TaW2 [I4/mmm] was studied in PET-OMAD-S (machine-learned potential), where its single-crystal elastic constant C44 equals 99.23 GPa, its Hill-averaged Poisson ratio equals 0.332, its aggregate compressional wave velocity VP equals 4.497 km s⁻¹, its vt (polycrystal) equals 2.254 km s⁻¹ and its Debye temperature from elastic constants equals 296.9 K. In the lab, Be (P63/mmc) shows a C44 of 162.5 GPa (hcp, single crystal, 298 K), a Poisson's ratio of 0.033 (single crystal, Hill average of measured single-crystal constants), a longitudinal speed of sound of 12890 m/s, or 12.89 km/s (293 K), a transverse speed of sound of 8880 m/s (293 K) and a Debye temperature of 1440 K (hcp). Within PET-OMAD-S (machine-learned potential), Be [P63/mmc] is found to have a single-crystal elastic constant C44 of 148.0 GPa, a Hill-averaged Poisson ratio of 0.092, an aggregate compressional wave velocity VP of 12.47 km s⁻¹, a vt (polycrystal) of 8.359 km s⁻¹ and a Debye temperature from elastic constants of 1370 K. As measured, AlAs (F-43m) has a longitudinal speed of sound of 5.7 km/s (approximate, derived from GaAs/AlAs superlattice line frequencies with elastic model, along growth axis, Raman folded acoustic phonons). As measured, AlAs (cubic, F-43m) has a Debye temperature of 417 K (300 K). As measured, AlAs (sphalerite, F-43m) has a microindentation hardness of 5 GPa (50 g load). As measured, AlAs (zincblende, F-43m) has a Poisson's ratio of 0.3. Within PET-OMAD-S (machine-learned potential), wurtzite AlAs [P63mc] is found to have a single-crystal elastic constant C44 of 29.52 GPa, a Hill-averaged Poisson ratio of 0.285, a calculated Vickers hardness (empirical relation) of 5.333 GPa, an aggregate compressional wave velocity VP of 5.636 km s⁻¹, a vt (polycrystal) of 3.091 km s⁻¹ and a Debye temperature from elastic constants of 361.4 K. Within PET-MAD-S 1.6 (machine-learned potential), NbTaC2 [P4/mmm] is found to have a single-crystal elastic constant C44 of 86.14 GPa, a Hill-averaged Poisson ratio of 0.260, an aggregate compressional wave velocity VP of 6.121 km s⁻¹, a vt (polycrystal) of 3.485 km s⁻¹ and a Debye temperature from elastic constants of 515.4 K. Al3PAs2 [I-4m2] was studied in PET-OMAD-S (machine-learned potential), where its single-crystal elastic constant C44 equals 49.10 GPa, its Hill-averaged Poisson ratio equals 0.279, its calculated Vickers hardness (empirical relation) equals 5.656 GPa, its aggregate compressional wave velocity VP equals 6.093 km s⁻¹, its vt (polycrystal) equals 3.375 km s⁻¹ and its Debye temperature from elastic constants equals 399.3 K. Co7Mo3Ti3 [R3m] was studied in MACE-MPA-0 (machine-learned potential), where its single-crystal elastic constant C44 equals 53.51 GPa and its Hill-averaged Poisson ratio equals 0.345. Within PET-OMAD-S (machine-learned potential), TiMo2 [I4/mmm] is found to have a single-crystal elastic constant C44 of 53.31 GPa, a Hill-averaged Poisson ratio of 0.347, an aggregate compressional wave velocity VP of 5.667 km s⁻¹, a vt (polycrystal) of 2.744 km s⁻¹ and a Debye temperature from elastic constants of 369.5 K. Within PET-MAD-S 1.6+D3(BJ) (machine-learned potential), Ca2SrBaN2Cl2 [R3m] (1/1 superlattice) is found to have a single-crystal elastic constant C44 of 36.75 GPa, a Hill-averaged Poisson ratio of 0.228, an aggregate compressional wave velocity VP of 5.162 km s⁻¹, a vt (polycrystal) of 3.063 km s⁻¹ and a Debye temperature from elastic constants of 362.6 K. Within PET-OMAD-S (machine-learned potential), Ga2Pd2La [I4/mmm] (remark: doubtful: it relaxed to a cell whose proportions differ from the given one's by over 8%) is found to have a single-crystal elastic constant C44 of 41.16 GPa and a Hill-averaged Poisson ratio of 0.420. Within DFT (PBEsol), rock salt ScS (external pressure of 5 GPa) is found to have a single-crystal elastic constant C44 of 37.11 GPa, a Hill-averaged Poisson ratio of 0.283, an aggregate compressional wave velocity VP of 7.514 km s⁻¹, a vt (polycrystal) of 4.135 km s⁻¹ and a Debye temperature from elastic constants of 540.8 K. Ga4PAsSb2 [I-42m] was studied in PET-OMat-S+D3(BJ) (machine-learned potential), where its single-crystal elastic constant C44 equals 44.97 GPa, its Hill-averaged Poisson ratio equals 0.250, its calculated Vickers hardness (empirical relation) equals 5.409 GPa, its aggregate compressional wave velocity VP equals 4.543 km s⁻¹, its vt (polycrystal) equals 2.623 km s⁻¹ and its Debye temperature from elastic constants equals 296.3 K. Within MACE-MPA-0+D3(BJ) (machine-learned potential), In2TeSe [R3m] is found to have a single-crystal elastic constant C44 of 7.56 GPa and a Hill-averaged Poisson ratio of 0.294. Within MACE-MPA-0 (machine-learned potential), Ba3ZrHf2O9 [P4/mmm] is found to have a single-crystal elastic constant C44 of 85.35 GPa. ZnSiN2 [R-3m] was studied in PET-OMAD-S (machine-learned potential), where its single-crystal elastic constant C44 equals 60.72 GPa, its Hill-averaged Poisson ratio equals 0.298, its aggregate compressional wave velocity VP equals 8.420 km s⁻¹, its vt (polycrystal) equals 4.519 km s⁻¹ and its Debye temperature from elastic constants equals 735.9 K. Within SevenNet-l3i5 (machine-learned potential), MoTiNb [I4mm] (remark: doubtful: the cell is unstable against strain in DFT) is found to have a single-crystal elastic constant C44 of 16.79 GPa, a Hill-averaged Poisson ratio of 0.430, an aggregate compressional wave velocity VP of 5.045 km s⁻¹, a vt (polycrystal) of 1.770 km s⁻¹ and a Debye temperature from elastic constants of 234.5 K. LiRbS [P4/nmm] was studied in PET-OMAD-S (machine-learned potential), where its single-crystal elastic constant C44 equals 13.78 GPa, its Hill-averaged Poisson ratio equals 0.227, its aggregate compressional wave velocity VP equals 4.056 km s⁻¹, its vt (polycrystal) equals 2.412 km s⁻¹ and its Debye temperature from elastic constants equals 280.1 K.